{"formula": "Lu6RuTe2 (P-62m, Z = 1, Guinier powder X-ray diffraction)", "source": "experimental", "cell volume V": "217.5 Å³, or 24.17 Å³ per atom"}
{"formula": "K2S5 (P212121, 28 atoms per cell, diffraction)", "source": "experimental", "cell volume V": "746.4 Å³, or 26.66 Å³ per atom"}
{"formula": "V2C (Mo2C type, pseudohexagonal, P-3m1, Z = 1)", "source": "experimental", "cell volume V": "33.62 Å³, or 11.21 Å³ per atom"}
{"formula": "Sr (β (hcp), P63/mmc, 2 atoms per cell, phase stable above 486 K)", "source": "experimental", "cell volume V": "111.8 Å³, or 55.92 Å³ per atom"}
{"formula": "TbAl3B4O12 (R32, hexagonal axes, Z = 3, 100 K, diffraction)", "source": "experimental", "cell volume V": "543.6 Å³, or 9.06 Å³ per atom"}
{"formula": "BaSi2 (P4332, Z = 4)", "source": "experimental", "cell volume V": "302.8 Å³, or 25.23 Å³ per atom"}
{"formula": "Ba2MnUO6 (Fm-3m, Z = 4, experimental value quoted from Galasso)", "source": "experimental", "cell volume V": "618.5 Å³, or 15.46 Å³ per atom"}
{"formula": "C12H8BrCuN2 (P-1, 48 atoms per cell, 173 K, diffraction)", "source": "experimental", "cell volume V": "579.6 Å³, or 12.07 Å³ per atom"}
{"formula": "NdN (Fm-3m, Z = 4, powder)", "source": "experimental", "cell volume V": "135.2 Å³, or 16.90 Å³ per atom"}
{"formula": "Hg(CN)2 (tetragonal, I-42d, Z = 8)", "source": "experimental", "cell volume V": "825.7 Å³, or 20.64 Å³ per atom"}
{"formula": "HfP2O7 (K6_1, Pa-3, 40 atoms per cell)", "source": "experimental", "cell volume V": "547.3 Å³, or 13.68 Å³ per atom"}
{"formula": "Na15Pb4 (Cu15Si4 type, I-43d, 76 atoms per cell)", "source": "experimental", "cell volume V": "2363 Å³, or 31.10 Å³ per atom"}
{"formula": "CdBi2O4 (I41/amd, 112 atoms per cell, 293 K, diffraction)", "source": "experimental", "cell volume V": "1958 Å³, or 17.49 Å³ per atom"}
{"formula": "Cs2RhCl6 ((NH4)2PtCl6 type, Fm-3m, Z = 4, X-ray powder diffraction)", "source": "experimental", "cell volume V": "1061 Å³, or 29.48 Å³ per atom"}
{"formula": "C8H8ClNO6 (P-1, 48 atoms per cell, 223 K, diffraction)", "source": "experimental", "cell volume V": "497.8 Å³, or 10.37 Å³ per atom"}
{"formula": "Mn2SnO4 (alloy, Fd-3m, Z = 8)", "source": "experimental", "cell volume V": "700.2 Å³, or 12.50 Å³ per atom"}
{"formula": "GdSbTe (tetragonal ZrSiS-type, P4/nmm, 6 atoms per cell, single crystal, single-crystal X-ray diffraction)", "source": "experimental", "cell volume V": "169.5 Å³, or 28.25 Å³ per atom"}
{"formula": "U2N3 (α, Mn2O3 type, Ia-3, 80 atoms per cell, hyperstoichiometric U2N3+x)", "source": "experimental", "cell volume V": "1220 Å³, or 15.25 Å³ per atom"}
{"formula": "Er2S3O12 (Pbcn, 68 atoms per cell, diffraction)", "source": "experimental", "cell volume V": "1102 Å³, or 16.20 Å³ per atom"}
{"formula": "Nb4Ni2N (eta (filled Ti2Ni type), Fd-3m, Z = 16)", "source": "experimental", "cell volume V": "1565 Å³, or 13.97 Å³ per atom"}
{"formula": "Ca2MgSi2O7 (melilite, P-421m, 24 atoms per cell, 298 K, X-ray diffraction)", "source": "experimental", "cell volume V": "308.2 Å³, or 12.84 Å³ per atom"}
{"formula": "CeSi2Ag2 (I4/mmm, Z = 2, diffraction)", "source": "experimental", "cell volume V": "191.9 Å³, or 19.19 Å³ per atom"}
{"formula": "C10H7O (P-1, Z = 2, 150 K, diffraction)", "source": "experimental", "cell volume V": "345.8 Å³, or 9.61 Å³ per atom"}
{"formula": "DyInRh (P-62m, 9 atoms per cell, diffraction)", "source": "experimental", "cell volume V": "187.5 Å³, or 20.84 Å³ per atom"}
{"formula": "TaSe2 (4H(c), P63mc, Z = 4)", "source": "experimental", "cell volume V": "261 Å³, or 21.75 Å³ per atom"}
{"formula": "Li3Ag2Ge3 (P42/nnm, Z = 2, diffraction)", "source": "experimental", "cell volume V": "236.4 Å³, or 14.78 Å³ per atom"}
{"formula": "NbSiIr (Pnma, 12 atoms per cell, diffraction)", "source": "experimental", "cell volume V": "177.1 Å³, or 14.76 Å³ per atom"}
{"formula": "Sr2CdAs2 (Cmc21, Z = 4, 150 K, diffraction)", "source": "experimental", "cell volume V": "570.3 Å³, or 28.52 Å³ per atom"}
{"formula": "RbTbS2 (R-3m, hexagonal axes, Z = 3, 293 K, diffraction)", "source": "experimental", "cell volume V": "329.8 Å³, or 27.48 Å³ per atom"}
{"formula": "CsU2O6 (R-3, hexagonal axes, Z = 24, diffraction)", "source": "experimental", "cell volume V": "3952 Å³, or 18.29 Å³ per atom"}
{"formula": "GdFe4Cu3O12 (Im-3, 40 atoms per cell, 300 K, diffraction)", "source": "experimental", "cell volume V": "394.1 Å³, or 9.85 Å³ per atom"}
{"formula": "BaPt4Ge12 (Im-3, 34 atoms per cell, 295 K, powder X-ray diffraction)", "source": "experimental", "cell volume V": "654.8 Å³, or 19.26 Å³ per atom"}